DFT results

NaCoSi2O6 in Pbca was studied in r²SCAN, where its volume per atom equals 9.9 Å3/atom. Li₇Zn₅Ge₃ in P-43m was studied in PBEsol, where its volume per atom equals 14.5 Å3/atom. K₂NaInAs₂ in Ibam was studied in HSEsol, where its volume per atom equals 28.6 Å3/atom. Experimentally, it has a volume of 29.26 Å³/atom (diffraction). lonsdaleite silicon was studied in PBE, where its volume per atom equals 20.4 Å3/atom. Experiment gives Si (Fd-3m) a volume of 20.02 Å³/atom (298 K, diffraction). Within PBE, WC-type niobium mononitride in P-6m2 (+1% uniaxial strain parallel to [11-20]) is found to have a volume per atom of 11.0 Å3/atom. When unstrained NbN (P-6m2) is measured, the volume is 10.44 Å³/atom (diffraction). Within r²SCAN, FeCo2Be in P4/mmm is found to have a volume per atom of 10.1 Å3/atom. Within r²SCAN, HfAlB4 in P6/mmm is found to have a volume per atom of 9.2 Å3/atom. K₂BaCl₄ in I4/mmm was studied in r2SCAN+rVV10, where its volume per atom equals 28.9 Å3/atom. B1 zinc sulphide was studied in PET-OMAD-S (machine-learned potential), where its volume per atom equals 15.8 Å3/atom. When ZnS (10-layer polytype, P63mc) is measured, the volume is 19.76 Å³/atom (diffraction). Within r²SCAN, CsZr2Se6 in Immm is found to have a volume per atom of 27.1 Å3/atom. RaMn2ThO6 in P4/mmm was studied in r²SCAN, where its volume per atom equals 12.4 Å3/atom. NaAlGe in P4/nmm was studied in PBEsol, where its volume per atom equals 21.1 Å3/atom. Experimentally, it has a volume of 21.46 Å³/atom (diffraction).